Calculated properties

Calculations on Co3Au3In2 (space group Pm) with PBEsol+DMFT yield a Sommerfeld coefficient γ of 118.56 mJ/(mol K²).
Calculations on InPd$_{4}$BiSb$_{2}$ (space group #8) (Imm2 ordering) with PBEsol+DMFT yield a Sommerfeld coefficient γ of 7.280 mJ/(mol K²).
Calculations on Sc$_{3}$Rh$_{2}$Ir (space group #164) with r²SCAN yield an E$_{hull}$ of 1 meV atom⁻¹, an atomisation energy per atom of 6.11 eV atom⁻¹, a DOS at the Fermi level of 0.29 per eV per atom, a band-structure Sommerfeld coefficient γ$_{band}$ of 4.02 mJ/(mol K²), a density of 8.91 g/cm^3 and a DFT+SOC formation energy of -1.090 eV atom⁻¹.
With r2SCAN+rVV10, we obtain for Ba4Te3Se (space group Pmmm) a Cv (T = 50 K) of 124.0 J/(mol K), a Cv (T = 100 K) of 175.2 J/(mol K), a Cv (T = 200 K) of 192.8 J/(mol K), a Cv (T = 298 K) of 196.8 J/(mol K), a Cv (T = 600 K) of 198.4 J/(mol K) and a Cv (T = 1000 K) of 199.2 J/(mol K).
Calculations on Ir$_{2}$RhAl$_{3}$ (space group #65) (biaxially strained by -2% in the (001) plane) with PBEsol+DMFT yield a Sommerfeld coefficient γ of 5.130 mJ/(mol K²).
With PBEsol+DMFT, we obtain for LaCo2Sn2B (space group P4/mmm) (on the lattice of LaCo2Ga2B) a Sommerfeld coefficient γ of 17.064 mJ/(mol K²).
With r2SCAN+rVV10, we obtain for Pu$_{4}$C$_{2}$Br$_{5}$ (space group #12) an E$_{hull}$ of 0.0 meV atom⁻¹, an atomisation energy per atom of 4.82 eV atom⁻¹, a DOS at the Fermi level of 0.43 per eV per atom, a band-structure Sommerfeld coefficient γ$_{band}$ of 11.1 mJ/(mol K²), a density of 8.53 g/cm^3 and a DFT+SOC formation energy of -1.370 eV atom⁻¹.
With ab initio molecular dynamics (r2SCAN, at a learned potential's melting point), we obtain for Hf$_{3}$MoZn$_{2}$ (space group #65) a ΔH$_{fus}$ (AIMD) of 157.8 kJ/mol, a (V$_{liquid}$ − V$_{solid}$)/V$_{solid}$ at T$_{m}$ of 4.2 %, a volume of the solid at the calculated melting point from ab initio molecular dynamics of 18.91 Å^3/atom, a mass density of the liquid phase from first-principles molecular dynamics at the computed melting point of 10.71 g/cm^3, a mean self-diffusion coefficient D of the liquid at the calculated melting temperature from ab initio molecular dynamics of 0.6 10⁻⁵ cm²/s and an AIMD density of states at the Fermi level of the liquid at the calculated melting point of 0.82 per eV and atom.
With PBEsol+DMFT, we obtain for CoFe (space group #12) a Sommerfeld coefficient γ of 14.762 mJ/(mol K²).
With r²SCAN, we obtain for Ca$_{4}$Rh$_{7}$Sb$_{6}$ (space group #229) an E$_{hull}$ of 0.0 meV atom⁻¹, an atomisation energy per atom of 4.46 eV atom⁻¹, a DOS at the Fermi level of 0.38 per eV per atom, a band-structure Sommerfeld coefficient γ$_{band}$ of 15.5 mJ/(mol K²), a density of 8.00 g/cm^3 and a DFT+SOC formation energy of -0.825 eV atom⁻¹.
With PBEsol+DMFT, we obtain for Ca4Fe (space group Pm-3m) (on the lattice of Ca4Pt) a Sommerfeld coefficient γ of 17.730 mJ/(mol K²).
Calculations on W4Mn5Cr3Ge2Si2 (space group Fmm2) with PBEsol+DMFT yield a Sommerfeld coefficient γ of 49.63 mJ/(mol K²).
In the lab, FeSe2 (Pnnm) at ambient pressure shows a heat capacity of 72.9 J/(mol K) (298.15 K, quoted from a thermodynamic data assessment). In the lab, FeSe2 (ferroselite, Pnnm) at ambient pressure shows a standard entropy of 20.76 cal/(mol K) (298 K). Calculations on marcasite-type iron diselenide (FeSe2) (space group #58) (at 2 GPa) with PBEsol yield a minimum optical phonon frequency ω$_{min}$ at the Γ point (imaginary modes negative) of 150.8 1/cm, a mean linear expansion coefficient α at 300 K of 7.873 ×10⁻⁶ K⁻¹, a Grüneisen parameter at 300 K of 1.483, a C$_{P}$(T = 300 K) of 67.86 J/(mol K) and an entropy at 298.15 K of 75.12 J/(mol K).
Calculations on Ba3NbP3O (space group Pnma) with r2SCAN+rVV10 yield a Cv (T = 50 K) of 67.2 J/(mol K), a Cv (T = 100 K) of 120.8 J/(mol K), a Cv (T = 200 K) of 164.8 J/(mol K), a Cv (T = 298 K) of 180.8 J/(mol K), a Cv (T = 600 K) of 194.4 J/(mol K) and a Cv (T = 1000 K) of 197.6 J/(mol K).
With r²SCAN, we obtain for Sc$_{8}$PdAu$_{2}$ (space group #12) an E$_{hull}$ of 36 meV atom⁻¹, an atomisation energy per atom of 4.46 eV atom⁻¹, a DOS at the Fermi level of 0.44 per eV per atom, a band-structure Sommerfeld coefficient γ$_{band}$ of 11.4 mJ/(mol K²), a density of 6.04 g/cm^3 and a DFT+SOC formation energy of -0.557 eV atom⁻¹.
With r2SCAN+U, we obtain for Sr$_{4}$Cu$_{6}$F$_{19}$ (space group #197) an E$_{hull}$ of 40 meV atom⁻¹, a DOS at the Fermi level of 0.27 per eV per atom, a band-structure Sommerfeld coefficient γ$_{band}$ of 18.6 mJ/(mol K²) and a density of 4.91 g/cm^3.
With r2SCAN+U, we obtain for La$_{4}$FeGa$_{3}$O$_{12}$ (space group #2) a vib. entropy (50 K) of 28 J/(mol K), a vib. entropy (100 K) of 108 J/(mol K), a vib. entropy (200 K) of 286 J/(mol K), a vib. entropy (298 K) of 434 J/(mol K), a vib. entropy (600 K) of 744 J/(mol K) and a vib. entropy (1000 K) of 988 J/(mol K).
Calculations on SrLaZn$_{2}$ (space group #123) with r²SCAN yield an E$_{hull}$ of 55 meV atom⁻¹, an atomisation energy per atom of 2.41 eV atom⁻¹, a DOS at the Fermi level of 0.65 per eV per atom, a band-structure Sommerfeld coefficient γ$_{band}$ of 6.08 mJ/(mol K²) and a density of 5.36 g/cm^3.
Calculations on Ba$_{3}$Ir$_{2}$Zn$_{7}$ (space group #139) with r²SCAN yield an E$_{hull}$ of 47 meV atom⁻¹, an atomisation energy per atom of 2.87 eV atom⁻¹, a DOS at the Fermi level of 0.34 per eV per atom, a band-structure Sommerfeld coefficient γ$_{band}$ of 9.6 mJ/(mol K²), a density of 6.59 g/cm^3 and a DFT+SOC formation energy of -0.310 eV atom⁻¹.
Calculations on RuRhPt (space group #107) with r²SCAN yield an E$_{hull}$ of 8 meV atom⁻¹, an atomisation energy per atom of 5.84 eV atom⁻¹, a DOS at the Fermi level of 0.86 per eV per atom, a band-structure Sommerfeld coefficient γ$_{band}$ of 6.06 mJ/(mol K²), a density of 15.6 g/cm^3 and a DFT+SOC formation energy of -0.029 eV atom⁻¹.
Calculations on Cr$_{4}$SnSe$_{8}$ (space group #166) with r²SCAN yield a vib. entropy (50 K) of 61 J/(mol K), a vib. entropy (100 K) of 176 J/(mol K), a vib. entropy (200 K) of 358 J/(mol K), a vib. entropy (298 K) of 477 J/(mol K), a vib. entropy (600 K) of 698 J/(mol K) and a vib. entropy (1000 K) of 862 J/(mol K).
With r²SCAN, we obtain for Cu$_{2}$PdSi (space group #119) an E$_{hull}$ of 100 meV atom⁻¹, an atomisation energy per atom of 4.35 eV atom⁻¹, a DOS at the Fermi level of 0.37 per eV per atom, a band-structure Sommerfeld coefficient γ$_{band}$ of 3.48 mJ/(mol K²) and a density of 8.69 g/cm^3.
Calculations on Tl$_{2}$HgCd$_{3}$Te$_{5}$ (space group #8) with r2SCAN+rVV10, quasi-harmonic to first order, at constant pressure, with the electrons' part, if any yield a heat capacity at constant pressure at 300 K (r2SCAN) of 272 J/(mol K).
Calculations on ScNb$_{2}$Mn$_{3}$ (space group #123) with PBEsol+DMFT (remark: doubtful: the result may owe much to the strain of another method's geometry) yield a Sommerfeld coefficient γ of 30.552 mJ/(mol K²).
When VN (Fm-3m) is measured, the linear thermal expansion coefficient is 8.1 10⁻⁶/K (294 to 1366 K, approximate), the heat capacity is 38 J/(mol K) (298.16 K, low-temperature calorimetry) and the standard entropy is 37.28 J/(mol K) (298 K, low-temperature calorimetry). Calculations on WC-type vanadium nitride (VN) with PBEsol yield a mean linear expansion coefficient α at 300 K of 4.516 ×10⁻⁶ K⁻¹, a Grüneisen parameter at 300 K of 1.506, a C$_{P}$(T = 300 K) of 32.84 J/(mol K) and an entropy at 298.15 K of 20.66 J/(mol K).
With PBEsol+DMFT, we obtain for Ta$_{4}$WMo (space group #123) a Sommerfeld coefficient γ of 14.046 mJ/(mol K²).
Calculations on KCo$_{2}$S$_{2}$ (space group #139) with r²SCAN yield an E$_{hull}$ of 17 meV atom⁻¹, an atomisation energy per atom of 3.98 eV atom⁻¹, a DOS at the Fermi level of 0.37 per eV per atom, a band-structure Sommerfeld coefficient γ$_{band}$ of 4.35 mJ/(mol K²) and a density of 3.98 g/cm^3.
Calculations on Sr2ZnAsP (space group Cmc21) with r2SCAN+rVV10 yield a vib. entropy (50 K) of 23.5 J/(mol K), a vib. entropy (100 K) of 68.5 J/(mol K), a vib. entropy (200 K) of 138.5 J/(mol K), a vib. entropy (298 K) of 185.0 J/(mol K), a vib. entropy (600 K) of 269.5 J/(mol K) and a vib. entropy (1000 K) of 333.0 J/(mol K).
Calculations on ZrVFe$_{3}$Co (space group #160) with PBEsol+DMFT yield a Sommerfeld coefficient γ of 39.876 mJ/(mol K²).
Experiment gives NiF2 (rutile, P42/mnm) a heat capacity of 64.2 J/(mol K) (300 K). Calculations on nickel fluoride (NiF2) (space group #205) with a learned potential, harmonic, at constant volume, without any electrons' part, on a structure that the potential relaxed and DFT didn't yield a lattice specific heat C$_{v}$ at 298 K (harmonic phonons, ML potential) of 61.8 J/(mol K).
Calculations on Cr3MnRh12 (space group P4/mmm) with r²SCAN yield an E$_{hull}$ of 4 meV atom⁻¹, an atomisation energy per atom of 5.10 eV atom⁻¹, a DOS at the Fermi level of 1.05 per eV per atom, a band-structure Sommerfeld coefficient γ$_{band}$ of 39.5 mJ/(mol K²) and a density of 11.02 g/cm^3.
Calculations on ZnBeSe$_{2}$ (space group #115) with r²SCAN yield a vib. entropy (50 K) of 11.2 J/(mol K), a vib. entropy (100 K) of 36.8 J/(mol K), a vib. entropy (200 K) of 81.6 J/(mol K), a vib. entropy (298 K) of 114.8 J/(mol K), a vib. entropy (600 K) of 180.0 J/(mol K) and a vib. entropy (1000 K) of 229.6 J/(mol K).